Calculated properties

PBEsol run on MgCu2Cl4 (Aem2, No. 39) finished: atomic volume = 21.6 Å^3/atom
MACE-MPA-0 (machine-learned potential) run on zircon-type ytterbium orthoarsenate, +1.5% uniaxial deformation along [001] finished: atomic volume = 14.3 Å^3/atom [lab value: unstrained YbAsO4 (I41/amd): volume 12.64 Å³/atom (293 K, diffraction)]